Crystal	Space group	System	Method	Remark	Result	experiment
C4H9NO4S	No. 7	-	r2SCAN+rVV10	-	E_form -0.62 eV per atom	-
tetragonal InGaP2(112) [zincblende (110)] deposited on cubic MgS(100), fit 2	-	-	r2SCAN+rVV10 with HSE06 band edges	-	ΔEv (film relative to the substrate) 1.01 eV; ΔEc (film relative to the substrate) -1.04 eV	-
CaAg2Bi2(010) surface	No. 63	-	r2SCAN	-	work function Φ 4.16 eV	-
Er7Ni2Te2	Imm2	-	r2SCAN	-	volume 25.3 Å³/atom	volume = 25.26 Å³/atom (110 K, diffraction)
GaGe3Cl7	No. 12	-	r2SCAN+rVV10	-	volume 23.8 Å³/atom	-
Zr4RhSi	No. 124	-	r2SCAN	-	worst-axis ρ0λ 24.9 ×10⁻¹⁶ Ω m²	-
TlMnF4	No. 15	T = 300 K	r2SCAN+U	-	3rd-order/2nd-order force ratio in percent for thermal displacements with classical statistics 20; 100 × τ_4ph⁻¹/τ_total⁻¹ for heat-carrying modes 28; wave-like tunneling share of κL in percent 36	-
TiWC2	No. 166	-	PBEsol	-	E_form -0.50 eV per atom	-
Sr2Si2Se5	No. 14	N_Se defect, site 4e, (x, y, z) = (0.09, 0.08, 0.94), μ limit with the lowest defect E_form	r2SCAN+rVV10 with HSE06 band edges	further charges may be stable	defect formation energy with EF halfway between the VBM and CBM 1.83 eV	-
CaMgSn2O6	No. 31	keeping the CaMgTi2O6 lattice	r2SCAN	-	conduction-band effective mass 0.37 mₑ	-
hexagonal V2AlC(0001)/orthorhombic ZnAs(100)	-	-	r2SCAN+rVV10	-	shortest interatomic distance across the interface 2.44 Å; interface dipole barrier 0.258 eV	-
AgClF2	No. 2	-	HSE06	-	largest magnitude of the magnetisation integrated over one Ag-centred atomic sphere 0.60 Bohr magnetons	-
MgFeTiO4	No. 76	-	r2SCAN+U	-	occupation n_3d per Fe atom 6.2; Fe 3d-band center vs. VBM (occupied states) -3.50 eV; occupation n_3d per Ti atom 1.9; Ti 3d-band center vs. VBM (occupied states) -5.02 eV; occupation n_2p per O atom 5.2; O 2p-band center vs. VBM (occupied states) -4.22 eV	-
SrMg2AuSn	No. 107	-	r2SCAN	-	DOS at the Fermi level 0.41 per eV per atom	-
SrB2S4	P21/c	interstitial B	r2SCAN with HSE06 band edges	-	number of unpaired spins in charge state +3 0.00; number of unpaired spins in charge state +1 0.00; number of unpaired spins in charge state 0 1; number of unpaired spins in charge state -1 0.00	-
LaTeF	P63/mmc	-	r2SCAN with spin–orbit coupling	The undoped crystal's own electrons and holes change the coefficient by 10 μV/K or more up to 10¹⁸ per cm³ at 900 K, and the second set's often at heavier doping and lower temperature too. Those values hang on the gap, and on giving electrons and holes the same relaxation time. r2SCAN usually makes a gap too narrow. HSE06 gives these bands a gap of 1.36 eV	intrinsic Seebeck coefficient along the a axis at 600 K -52 μV K⁻¹; intrinsic Seebeck coefficient along the a axis at 900 K -47 μV K⁻¹; intrinsic c-axis thermopower at 600 K -544 μV K⁻¹; intrinsic c-axis thermopower at 900 K -369 μV K⁻¹	-
Sb2O2S	No. 11	-	r2SCAN+rVV10 shifted to the HSE06 gap	-	refractive index in the long-wavelength limit 2.38; high-frequency dielectric constant 5.65; 589 nm refractive index 2.53; optical birefringence (λ → ∞) 0.406; Δn(589 nm) 0.483; Abbe coefficient 12	-
FePt2Ni	No. 123	-2.25% uniaxial strain parallel to [001]	OFR2	-	DOS near EF (about ±0.2 eV) 0.780 states/eV per atom; Fermi-surface average of vF 3.608 10⁵ m/s; spin polarization around the Fermi energy -55.86 %; maximum site-projected spin moment 3.190 Bohr magnetons; energy relative to the unstrained structure 3.631 meV per atom; σ_uniaxial (tensile > 0) -3.692 GPa	-
ScAlO3	P21/m	-	rigid-ion Morse (force field)	-	minimum optical phonon frequency ω_min at the Γ point (imaginary modes negative) 130.0 cm^-1	-
Sr4V4O11	No. 6	-	r2SCAN+U	-	ρ_calc 5.13 g/cm³; energy above the convex hull of competing phases 31 meV per atom	-
La2Mg4NiAg	Amm2	-	r2SCAN	-	shear modulus G 25.0 GPa; elastic modulus 64.3 GPa; Poisson coefficient 0.28; ρ_calc 4.70 g/cm³; bulk modulus under hydrostatic loading 49.5 GPa; A^U 1.1	-
Bi2HfF11	No. 72	-	r2SCAN	-	Bi-6s N(EF) per eV per Bi atom 0.50; Bi-6p N(EF) per eV per Bi atom 0.018; Hf-5d N(EF) per eV per Hf atom 0.084; F-2p N(EF) per eV per F atom 0.17	-
amorphous As39S6Se55	-	-	r2SCAN+rVV10	a learned potential made the glass; this method failed its lab check; its conductivities tend to be low	AF thermal conductivity at 100 K 0.138 W m⁻¹ K⁻¹; AF thermal conductivity at 150 K 0.147 W m⁻¹ K⁻¹; AF thermal conductivity at 200 K 0.151 W m⁻¹ K⁻¹; AF thermal conductivity at 250 K 0.154 W m⁻¹ K⁻¹; AF thermal conductivity at 400 K 0.156 W m⁻¹ K⁻¹; AF thermal conductivity at 500 K 0.157 W m⁻¹ K⁻¹	-
Ba2PbYCu3O7	No. 8	-	r2SCAN shifted to the HSE06 gap	-	calculated excess of the optical onset over the energy gap 0.99 eV; photon energy at which the direct absorption coefficient reaches 10 μm⁻¹ 3.24 eV; absorption coefficient at 589 nm from direct transitions 0.00 per μm; ideal solar cell efficiency for a 0.5 μm thick absorber with direct absorption only 5.0 %	-
Pt4SSe7	No. 156	-	rVV10	-	calculated bandgap 0.00 eV	-
Na3Bi2SbS6	No. 12	-	r2SCAN	-	electric field gradient Vzz at Bi 3.56 ×10²¹ V/m²; Bi quadrupolar asymmetry parameter ηQ 0.07; Bi quadrupolar coupling constant CQ (absolute value) 36.3 MHz; highest-frequency Bi NQR line 6.04 MHz; electric field gradient Vzz at Sb 1.49 ×10²¹ V/m²; Sb quadrupolar asymmetry parameter ηQ 0.48	-
defect chalcopyrite CdIn2Te4	-	-	r2SCAN+rVV10	-	mean net atomic charge of Cd from Bader analysis 0.57 e; mean net atomic charge of In from Bader analysis 0.81 e; mean net atomic charge of Te from Bader analysis -0.55 e	-
C7H9AgF4O4S2	No. 2	-	r2SCAN+rVV10	-	occupation n_4d per Ag atom 9.9; Ag 4d-band center vs. VBM (occupied states) -2.62 eV; occupation n_1s per H atom 0.6; H 1s-band center vs. VBM (occupied states) -6.42 eV; occupation n_2p per C atom 2.4; C 2p-band center vs. VBM (occupied states) -6.64 eV	-
WRh3	No. 194	Sn_W defect, 1 out of 6	vdW-DF3-opt1	doubtful: it includes the strain energy of another functional's geometry	substitution energy E_sub 0.12 eV	-
LiTlSnBr6	No. 163	-	r2SCAN+rVV10 shifted to the HSE06 gap	-	refractive index in the long-wavelength limit 2.02; high-frequency dielectric constant 4.09; 589 nm refractive index 2.18; optical birefringence (λ → ∞) 0.017; Δn(589 nm) 0.039; photon energy at which the direct absorption coefficient reaches 1 μm⁻¹ 2.36 eV	-
NbCoNiPt	Pmmm	-	r2SCAN	-	incompressibility 224 GPa	-
Pd9AlIn2	No. 71	(001) biaxial strain, ε∥ = +2.4%, ε⊥ = 0	TM	-	DOS near EF (about ±0.4 eV) 0.577 states/eV per atom	-